Calculated properties

| formula | symmetry | case | functional | result | experimental value |
|---|---|---|---|---|---|
| rutile GeO2 | P42/mnm | +5.4% shear strain between [001] and [100] | GGA-PBEsol | lowest zone-centre optic mode frequency (negative when imaginary) 146.4 cm⁻¹; orientationally averaged electronic relative permittivity εr,∞ 4.480; mean long-wavelength refractive index 2.117 | unstrained GeO2 (P42/mnm): electronic permittivity 4.1 (in the basal plane); unstrained GeO2 (crystalline, 6-coordinated Ge, P42/mnm): refractive index 2.016 (at 589 nm, mean over crystal directions if anisotropic) |
| MgBiO3 | No. 148 | -2% biaxial strain in the (10-10) plane | MACE-MPA-0 (machine-learned potential) | lowest zone-centre optic mode frequency (negative when imaginary) 89.42 cm⁻¹ | - |
| Ti3SnC | Pm-3m | - | r²SCAN | lowest zone-centre optic mode frequency (negative when imaginary) 168.8 cm⁻¹ | - |
| Ti2Cr | No. 63 | - | HISS | lowest zone-centre optic mode frequency (negative when imaginary) 58.52 cm⁻¹ | - |